Calculated properties

With r2SCAN+U, we obtain for ZnCoO2 (space group Pna21) a rigidity modulus of 38 GPa and a Young modulus of 106 GPa. Calculations on lithium orthotantalate (space group I4/mmm) with r2SCAN yield a rigidity modulus of 107 GPa, a Young modulus of 247 GPa, a Poisson's ratio (μ) of 0.16, a calculated density of 6.20 g/cm^3, an inverse volume compressibility of 95.4 GPa and a universal anisotropic index of 1.4. Calculations on CaNi9O10 (space group P4/mmm) with r2SCAN+U+rVV10 yield a rigidity modulus of 105 GPa and a Young modulus of 268 GPa. Calculations on Sc<sub>5</sub>As<sub>4</sub>Se (space group Immm) with r2SCAN yield a rigidity modulus of 63.1 GPa, a Young modulus of 154 GPa, a Poisson's ratio (μ) of 0.22, a calculated density of 4.89 g/cm^3, an inverse volume compressibility of 91.4 GPa and a universal anisotropic index of 0.33. With r2SCAN, we obtain for Ga<sub>2</sub>RhBa (space group Cmcm) a rigidity modulus of 25.8 GPa, a Young modulus of 67.8 GPa, a Poisson's ratio (μ) of 0.31, a calculated density of 6.82 g/cm^3, an inverse volume compressibility of 57.6 GPa and a universal anisotropic index of 1.1. Calculations on CoBa<sub>3</sub>ON<sub>2</sub> (space group P4/mmm) with r2SCAN yield a rigidity modulus of 30.9 GPa, a Young modulus of 80.1 GPa, a Poisson's ratio (μ) of 0.30, a calculated density of 5.61 g/cm^3, an inverse volume compressibility of 64.8 GPa and a universal anisotropic index of 0.27. With r2SCAN, we obtain for manganese monogermanide (space group P6<sub>3</sub>/mmc) a rigidity modulus of 42.1 GPa, a Young modulus of 110 GPa, a Poisson's ratio (μ) of 0.30, a calculated density of 6.50 g/cm^3, an inverse volume compressibility of 92.6 GPa and a universal anisotropic index of 3.5. Measurements on MnGe (cubic B20, P213) find a bulk modulus of 106 GPa (powder, neutron diffraction under pressure). With r2SCAN, we obtain for orthorhombic bismuth tantalate a rigidity modulus of 49 GPa and a Young modulus of 126 GPa. With r2SCAN, we obtain for Ni<sub>5</sub>ScSi<sub>2</sub> (space group Immm) a rigidity modulus of 80.0 GPa, a Young modulus of 208 GPa, a Poisson's ratio (μ) of 0.30, a calculated density of 6.58 g/cm^3, an inverse volume compressibility of 174 GPa and a universal anisotropic index of 0.75. With r2SCAN, we obtain for Zr3AlO (space group Cmcm) a rigidity modulus of 81 GPa and a Young modulus of 205 GPa. With r2SCAN, we obtain for Zn<sub>3</sub>AgSc<sub>2</sub> (space group Fmmm) a rigidity modulus of 47.9 GPa, a Young modulus of 121 GPa, a Poisson's ratio (μ) of 0.27, a calculated density of 6.19 g/cm^3, an inverse volume compressibility of 83.9 GPa and a universal anisotropic index of 0.40. With r2SCAN, we obtain for AlPt<sub>12</sub>Cr<sub>3</sub> (space group P4/mmm) a rigidity modulus of 88.6 GPa, a Young modulus of 237 GPa, a Poisson's ratio (μ) of 0.34, a calculated density of 17.7 g/cm^3, an inverse volume compressibility of 240 GPa and a universal anisotropic index of 0.21. Calculations on ZnPd<sub>9</sub>Y<sub>2</sub> (space group P4/mmm) with r2SCAN yield a rigidity modulus of 45.6 GPa, a Young modulus of 124 GPa, a Poisson's ratio (μ) of 0.36, a calculated density of 10.2 g/cm^3, an inverse volume compressibility of 145 GPa and a universal anisotropic index of 1.4. With r2SCAN, we obtain for Ti<sub>2</sub>SrAs<sub>2</sub>O (space group P4/mmm) a rigidity modulus of 28.6 GPa, a Young modulus of 76.5 GPa, a Poisson's ratio (μ) of 0.34, a calculated density of 5.05 g/cm^3, an inverse volume compressibility of 69.0 GPa and a universal anisotropic index of 4.1. With r2SCAN, we obtain for Pd9In2Ga (space group P4/mmm) a rigidity modulus of 37.3 GPa, a Young modulus of 104 GPa, a Poisson's ratio (μ) of 0.40, a calculated density of 11.2 g/cm^3, an inverse volume compressibility of 165 GPa and a universal anisotropic index of 3.7. With r2SCAN, we obtain for CaLa2Ga2 (space group P4/mbm) a rigidity modulus of 23.4 GPa, a Young modulus of 60.1 GPa, a Poisson's ratio (μ) of 0.28, a calculated density of 5.10 g/cm^3, an inverse volume compressibility of 46.3 GPa and a universal anisotropic index of 1.2. With r2SCAN, we obtain for PtRhCoFe (space group I-4m2) a rigidity modulus of 90.6 GPa, a Young modulus of 238 GPa, a Poisson's ratio (μ) of 0.31, a calculated density of 12.8 g/cm^3, an inverse volume compressibility of 206 GPa and a universal anisotropic index of 1.7. With r2SCAN+rVV10, we obtain for Rb<sub>2</sub>SiAs<sub>2</sub> (space group Ibam) a rigidity modulus of 9.5 GPa, a Young modulus of 25.1 GPa, a Poisson's ratio (μ) of 0.32, a calculated density of 3.66 g/cm^3, an inverse volume compressibility of 22.9 GPa and a universal anisotropic index of 6.1. Calculations on InAu<sub>4</sub>Pd<sub>4</sub> (space group I4/mmm) with r2SCAN yield a rigidity modulus of 41.2 GPa, a Young modulus of 114 GPa, a Poisson's ratio (μ) of 0.38, a calculated density of 14.8 g/cm^3, an inverse volume compressibility of 158 GPa and a universal anisotropic index of 0.95. With r2SCAN, we obtain for PdV<sub>2</sub> (space group P4/nmm) a rigidity modulus of 54.1 GPa, a Young modulus of 146 GPa, a Poisson's ratio (μ) of 0.35, a calculated density of 8.29 g/cm^3, an inverse volume compressibility of 167 GPa and a universal anisotropic index of 0.18. With r2SCAN, we obtain for Ni<sub>2</sub>Hf<sub>3</sub>Si<sub>3</sub> (space group Cmcm) a rigidity modulus of 101.9 GPa and a Young modulus of 257 GPa. Calculations on Pt<sub>2</sub>HfCa (space group P4/mmm) with r2SCAN yield a rigidity modulus of 43 GPa and a Young modulus of 114 GPa. With r2SCAN+rVV10, we obtain for RhNiTe<sub>4</sub> (space group P2/m) a rigidity modulus of 27.2 GPa, a Young modulus of 70.4 GPa, a Poisson's ratio (μ) of 0.29, a calculated density of 7.95 g/cm^3, an inverse volume compressibility of 50.8 GPa and a universal anisotropic index of 1.2. With r2SCAN+rVV10, we obtain for Zn<sub>4</sub>Pt<sub>4</sub>La<sub>3</sub> (space group Immm) a rigidity modulus of 27 GPa and a Young modulus of 74 GPa. Calculations on NbTi<sub>5</sub>Te<sub>8</sub> (space group Pm) with PBEsol yield a rigidity modulus of 44 GPa and a Young modulus of 110 GPa. With r2SCAN, we obtain for cesium periodate (space group Pnma) a rigidity modulus of 7.4 GPa, a Young modulus of 19.4 GPa, a Poisson's ratio (μ) of 0.31, a calculated density of 4.22 g/cm^3, an inverse volume compressibility of 16.4 GPa and a universal anisotropic index of 0.54. When CsIO4 (Pnma) is measured, the density is 4.26 g/cm³. Calculations on RhErSr<sub>3</sub>O<sub>6</sub> (space group R-3c) with r2SCAN yield a rigidity modulus of 66.8 GPa, a Young modulus of 169 GPa, a Poisson's ratio (μ) of 0.27, a calculated density of 6.74 g/cm^3, an inverse volume compressibility of 119 GPa and a universal anisotropic index of 0.31. With r2SCAN, we obtain for RbGd2F7 (space group Cmmm) a rigidity modulus of 18.8 GPa, a Young modulus of 50.6 GPa, a Poisson's ratio (μ) of 0.35, a calculated density of 4.88 g/cm^3, an inverse volume compressibility of 53.5 GPa and a universal anisotropic index of 8.7. With r2SCAN, we obtain for Y2O3 (space group R-3c) a rigidity modulus of 67 GPa and a Young modulus of 174 GPa. Experimentally, Y2O3 (Ia-3) has a shear modulus of 65 GPa. Experimentally, Y2O3 (cubic, Ia-3) has a Young's modulus of 179 GPa (ceramic). Calculations on sodium bismuthate (space group Pnma) with r2SCAN yield a rigidity modulus of 69 GPa and a Young modulus of 169 GPa. Calculations on Ta5Mn (space group P4/mmm) with r2SCAN yield a rigidity modulus of 79.4 GPa, a Young modulus of 212 GPa, a Poisson's ratio (μ) of 0.34, a calculated density of 15.8 g/cm^3, an inverse volume compressibility of 214 GPa and a universal anisotropic index of 0.04. Calculations on ordered TiGa<sub>1.5</sub>Al<sub>0.5</sub> (space group I-4m2) with r2SCAN yield a rigidity modulus of 80 GPa and a Young modulus of 195 GPa.